DFT results

Ta4NiAl (space group P4/mcc)
functional: r2SCAN meta-GGA
PDOS(EF) of tantalum 5d orbitals per eV per atom of Ta: 0.82
PDOS(EF) of nickel 3d orbitals per eV per atom of Ni: 0.37
PDOS(EF) of aluminum 3p orbitals per eV per atom of Al: 0.084

MgBa2C6O6N6 (space group R-3, no. 148)
functional: a hybrid's calculation of manganese's light (HSE06 ΔSCF on r2SCAN+U's structure, scaled to measurement)
Mn²⁺ emission energy: 2.01 eV

ordered W0.75Mo0.25Te3O12 (space group P-1, no. 2)
functional: r2SCANh
formation enthalpy: -1.22 eV per atom

FeLaSi (space group P4/nmm, no. 129), under biaxial strain of -3% in the (100) plane
functional: r2SCAN+SOC
mean density of states in a window of roughly ±0.2 eV centred on EF: 0.883 states/eV per atom
ΔE vs. the undeformed cell: 14.29 meV/atom
average in-plane stress (σxx + σyy)/2 (tensile > 0): -4.063 GPa

Sn2In2CuAgS8 (space group Imm2, no. 44)
functional: r2SCAN meta-GGA
S rms displacement from equilibrium along a, ⟨u_a²⟩^(1/2), at 298 K: 0.091 angstrom
rms displacement of S along the b axis at 298 K: 0.095 angstrom
rms vibrational amplitude of sulfur in the c direction at 298 K: 0.093 angstrom

NpBiPbO6 (space group P42nm, no. 102)
functional: r2SCAN meta-GGA
formation enthalpy: -1.97 eV per atom

NaSi (space group C2/c, no. 15), Ga at the Si position, 8f lattice site located at 0.06, 0.2, 0.69
functional: r2SCAN with HSE06 band edges
donor level (0/+1) above Ev: 0.29 eV
donor level (0/+1) below Ec: 1.39 eV
acceptor level (-1/0) above Ev: 0.69 eV
acceptor level (-1/0) below Ec: 0.99 eV

BaSb2O6 (space group P-31m, no. 162), O-site vacancy, growth conditions giving the lowest defect formation energy
functional: r2SCAN with HSE06 band edges
defect formation energy at the valence band maximum (q = +2): -3.64 eV
defect formation energy at the valence band maximum (q = +1): -1.08 eV
defect formation energy at the valence band maximum (q = 0): 1.58 eV
defect formation energy at the valence band maximum (q = -1): 6.03 eV
defect formation energy at the valence band maximum (q = -2): 10.72 eV